Computed values

compound  symmetry  case  method  remark  result  experiment
Lu2 O7 V2  C2/m, no. 12  -  DFT (r2SCAN)  the magnetic order is undecided  maximum local magnetic moment 0.77 Bohr magnetons; saturation magnetic polarisation J_s 0.15 T; energetic preference for ferromagnetism over the lowest-lying alternative ordering 0.0 meV per magnetic atom  Lu2 O7 V2 (Fd-3m): ordered moment 0.97 μB (powder, for V, 5 K, SQUID saturation moment per V); Lu2 O7 V2 (pyrochlore, Fd-3m): saturation moment per atom 0.169 μB (4.2 K)
Cl2 Fe2 O7 P2  P-3, no. 147  -  r2SCAN+U  -  cell volume per atom 22.2 Å³/atom  -
Pb2SiC  P3m1  -  optPBE-vdW  -  formation enthalpy 0.64 eV per atom  -
Cd3BeTe4  P-43m  N on Te's site, in the growth that favours it most  r2SCAN+rVV10 with HSE06 band edges  -  defect formation enthalpy with the Fermi energy at midgap 3.50 eV  -
Ti4RhIr  P4/mmm  -  DFT (r2SCAN)  -  CIE L* 82; CIELAB a* -3; CIE 1976 b* coordinate 5; C* (CIELAB color) 6  -
Ba2BiSbO5  P21  -  DFT-PBEsol  doubtful  harmonic mean of the directional hole effective masses 1.986 mₑ  -
ScZnAl  P63/mmc  -  DFT (r2SCAN)  -  wavelength at the reflectance minimum 420 nm; reflectivity at the dip 38 %  -
Cd1 Se1 Te1 Zn1  I2_12_12_1, no. 24  -  r2SCAN with spin–orbit coupling  The undoped crystal's own electrons and holes change the coefficient by 10 μV/K or more up to 10¹⁸ per cm³ at 900 K, and the second set's often at heavier doping and lower temperature too. Those values hang on the gap, and on giving electrons and holes the same relaxation time. r2SCAN usually makes a gap too narrow. HSE06 gives these bands a gap of 1.41 eV  undoped Seebeck coefficient at 600 K -589 uV/K; undoped Seebeck coefficient at 900 K -391 uV/K  -
Ir3 Sc2 Sn2  R3m, no. 160  -  DFT (r2SCAN)  -  modulus of rigidity (G) 78.6 GPa; E 203 GPa; Poisson ratio 0.29; D_calc 11.7 g/cm^3; bulk modulus B 164 GPa; universal elastic anisotropy (A_U) 0.01  -
B13 O6 S9  P321, no. 150  -  r2SCAN+rVV10  -  computed band gap 3.26 eV  -
Ca2 Cu1 O6 Te1  P2_1/c, no. 14  -  r2SCAN+U  -  net spin moment 0.00 μ_B/atom  -
α-As2Te3  C2/m  -  rev-vdW-DF2  -  stiffness matrix element C11 47.1 GPa; stiffness matrix element C12 9.5 GPa; stiffness matrix element C13 11.3 GPa  -
Cd2 Hg1 Se3  Cc, no. 9  under biaxial strain of +0.75% in the (001) plane  Stillinger-Weber (force field)  -  cell volume per atom 28.1 Å³/atom  -
BiScS3  R3c  -  r2SCAN with spin–orbit coupling  The undoped crystal's own electrons and holes change the coefficient by 10 μV/K or more up to 10¹⁸ per cm³ at 900 K, and the second set's often at heavier doping and lower temperature too. Those values hang on the gap, and on giving electrons and holes the same relaxation time. r2SCAN usually makes a gap too narrow. HSE06 gives these bands a gap of 1.61 eV  a-axis Seebeck coefficient α_a (undoped, T = 600 K) 301 uV/K; a-axis Seebeck coefficient α_a (undoped, T = 900 K) 262 uV/K; Seebeck coefficient along c at zero doping and T = 600 K -159 uV/K; Seebeck coefficient along c at zero doping and T = 900 K -66 uV/K  -
Ag3 O12 P3 Tl2  C2/c, no. 15  -  DFT (r2SCAN)  -  elastic tensor component C44 28.0 GPa; elastic tensor component C55 26.8 GPa; elastic tensor component C66 19.8 GPa; elastic tensor component C15 17.1 GPa; elastic tensor component C25 9.6 GPa; elastic tensor component C35 7.3 GPa  -
scheelite-type SrZnF4  -  -  DFT (r2SCAN)  -  zz component of the Sr electric-field-gradient tensor in its principal axis system -1.82 ×10²¹ V/m²; asymmetry parameter of the electric field gradient at Sr 0.00; magnitude of C_Q(Sr) 13.4 MHz; frequency of the uppermost Sr NQR line 2.23 MHz; zz component of the Zn electric-field-gradient tensor in its principal axis system 2.77 ×10²¹ V/m²; asymmetry parameter of the electric field gradient at Zn 0.00  -
As2 Cd1 La1 Li1  P3m1, no. 156  -  DFT-PBEsol  -  θ_D from elastic constants 292.2 K  -
Cu4 Mo1 O16 W3  P1, no. 1  -  r2SCAN+U  -  energy above the hull (EAH) 0.0 meV/atom; D_calc 7.18 g/cm^3  -
Ag1 Cu1 Ge1 Pb1 S3 Se1  P1, no. 1  -  hybrid DFT (HSE06)  -  computed lowest direct band-gap energy E_dir 2.356 eV; harmonic mean of the directional hole effective masses 0.904 mₑ; G_Hill 11.07 GPa; E_Hill 26.95 GPa; Poisson's ratio from the Hill-averaged bulk and shear moduli 0.217; speed of sound (longitudinal, polycrystalline) 2.347 km/s  -
arsenic  P-3m1, no. 164  -  DFT-PBEsol  -  computed band gap 0.00 eV  As (grey amorphous): band gap 1.2 eV (300 K)
cadmium telluride (110) [F-43m]/aluminum arsenide (110) [F-43m] junction  -  -  r2SCAN+rVV10  -  work of separation per unit area 0.486 J m-2; shortest interatomic distance across the interface 2.58 Å; dipole potential step across the interface -0.128 eV  -
Mn3 O8 Ta2  C2/c, no. 15  -  r2SCAN+U  -  D_calc 7.01 g/cm^3; energy relative to competing phases 5 meV/atom  -
C18H14N2O5  Cmc21  -  r2SCAN+rVV10  -  energy above the hull (EAH) 249 meV/atom; cohesive energy E_c 5.23 eV per atom; D_calc 1.56 g/cm^3  -
Ga1 Ge1 Sc2(001) surface  Amm2, no. 38  outermost layer Sc, subsurface Ge  DFT (r2SCAN)  -  work function 2.85 eV  -